Compound & Space group & Case & Method & Remark & Result & expt. \\
\hline
monoclinic Ag$_2$CoF$_6$Zn & P2$_1$/c & - & r2SCAN+U & - & theoretical smallest direct gap 2.05 eV & - \\
hexagonal CScTeY & P$\bar{6}$m2 & on the lattice of YScCSe & DFT-HSE06 & - & theoretical E$_{gap}$ 0.00 eV & - \\
tetragonal Ca$_2$Ir$_4$Si$_3$Ta & P$\bar{4}$m2 & - & r2SCAN+rVV10 & - & mean density of states in a window of roughly ±0.4 eV centred on E$_F$ 0.487 states/eV per atom & - \\
Sc3SiSe & - & (100) film, about 15 Å thick (on the ordered crystal's own axes), with Y for the outermost Sc & DFT-HSE06 & - & mean density of states in a window of roughly ±0.2 eV centred on E$_F$ 0.598 states/eV per atom & - \\
orthorhombic AuInSb$_2$ & Pmm2 & - & DFT-r2SCAN & - & B$_0$ 65 GPa & - \\
BaSr3Np2N6 & C2/m & - & DFT-r2SCAN & - & theoretical smallest direct gap 0.57 eV & - \\
Sr4CrN4 & Pnma & - & DFT-HSE06 & - & theoretical smallest direct gap 2.26 eV; theoretical band gap including spin-orbit coupling 2.04 eV & - \\
hexagonal HgO & - & Hg 4f7/2 core level & DFT-HSE06 & - & E$_B$ measured from E$_{VBM}$ 97.25 eV & - \\
a-ZrO$_2$ with a crystalline W$_3$Hf overlayer, with 4.5 O/nm² at the interface & - & - & DFT-r2SCAN & a learned potential made the glass & vacuum WF of the gate electrode with the dielectric removed 4.588 eV; W$_{sep}$ (unrelaxed) 3.339 J/m2 & - \\
GaP/AlGaP (Al content 81.25%) on a (001) GaP substrate & - & - & HSE06 with spin–orbit coupling & - & conduction-band offset (Al$_{0.8125}$Ga$_{0.1875}$P minus GaP) -0.493 eV; valence-band offset (GaP minus Al$_{0.8125}$Ga$_{0.1875}$P) 0.483 eV; theoretical E$_g$(GaP) 2.218 eV; theoretical E$_g$(Al$_{0.8125}$Ga$_{0.1875}$P) 2.208 eV & - \\
rock-salt OSr & - & - & SCAN & - & average volume per atom 17.0 Å^3/atom & volume 17.19 Å³/atom (298 K, diffraction) \\
BaRuSb2 & Cmcm & - & r2SCAN+rVV10 & - & real part of the relative permittivity at 633 nm 1.2; imaginary dielectric function ε$_2$(633 nm) 12 & - \\
VCd12 & Im-3 & - & PBEsol+DMFT & - & max. long-lived d moment (PM state) 3.735 μB; largest instantaneous d-electron local moment 3.912 μB & - \\
CsAsF4 & P21 & - & DFT-r2SCAN & - & theoretical E$_{gap}$ 5.21 eV & - \\
hexagonal AgLaPb & P6$_3$mc & - & r2SCAN with spin–orbit coupling & The undoped crystal's own electrons and holes change the coefficient by 10 μV/K or more up to 10²⁰ per cm³ at 300 K, up to 10²⁰ at 600 K and up to 10²⁰ at 900 K, and the second set's often at heavier doping and lower temperature too. Those values, of which some even have their sign reversed, hang on the overlap, and on giving electrons and holes the same relaxation time. r2SCAN can close a real gap & intrinsic a-axis conductivity normalised by the relaxation time τ at 300 K 23 ×10¹⁸ per Ω m s; intrinsic a-axis conductivity normalised by the relaxation time τ at 600 K 24 ×10¹⁸ per Ω m s; intrinsic a-axis conductivity normalised by the relaxation time τ at 900 K 27 ×10¹⁸ per Ω m s; undoped conductivity σ along lattice vector c divided by scattering time τ at 300 K 7.6 ×10¹⁸ per Ω m s; undoped conductivity σ along lattice vector c divided by scattering time τ at 600 K 9.4 ×10¹⁸ per Ω m s; undoped conductivity σ along lattice vector c divided by scattering time τ at 900 K 13 ×10¹⁸ per Ω m s & - \\
orthorhombic BeKO$_4$P & Pna2$_1$ & - & DFT-r2SCAN & - & electron DOS effective mass 0.56 m₀; effective density of states in the conduction band at 300 K 1e+19 per cm³; ΔE to next CB 1.48 eV; effective mass (holes) 3.7 m₀; density of states effective mass of holes 4.3 m₀; N$_V$ (300 K) 2.2e+20 per cm³ & - \\
BaScBi2 & C2/m & - & r2SCAN+rVV10 & - & spectral reflectance R(λ) at 450 nm 38 %; spectral reflectance R(λ) at 550 nm 42 %; spectral reflectance R(λ) at 633 nm 42 %; spectral reflectance R(λ) at 650 nm 42 % & - \\
tetragonal AgAsBa$_4$GeHg & P4/mmm & - & r2SCAN+rVV10 & - & modulus of rigidity 22 GPa; Young's modulus 54 GPa & - \\
tetragonal AlIrRhTi & I$\bar{4}$m2 & - & DFT-HSE06 & without LO-TO splitting & highest-frequency Γ mode without LO–TO splitting 342 cm^-1 & - \\
YAgSe2 & C2/m & - & PET-OMAD-S (machine-learned potential) & - & average volume per atom 25.0 Å^3/atom & - \\
tetragonal F$_{12}$SrV$_2$ & P$\bar{4}$m2 & - & r2SCAN+rVV10 & - & in-plane (ab) electron effective mass 4.6 m₀ & - \\
orthorhombic O$_6$ScY$_3$ & Cmc2$_1$ & Sc-site Mg & r2SCAN with HSE06 band edges & - & emission FWHM at 300 K for electron capture in charge state 0 0.71 eV & - \\
monoclinic LaNa$_3$Se$_6$U$_2$ & C2/m & - & r2SCAN+rVV10 & - & ΔH$_f$ -1.71 eV/atom & - \\
LaNi3PtAl6 & Amm2 & - & DFT-HSE06 & - & mean density of states in a window of roughly ±0.4 eV centred on E$_F$ 0.338 states/eV per atom & - \\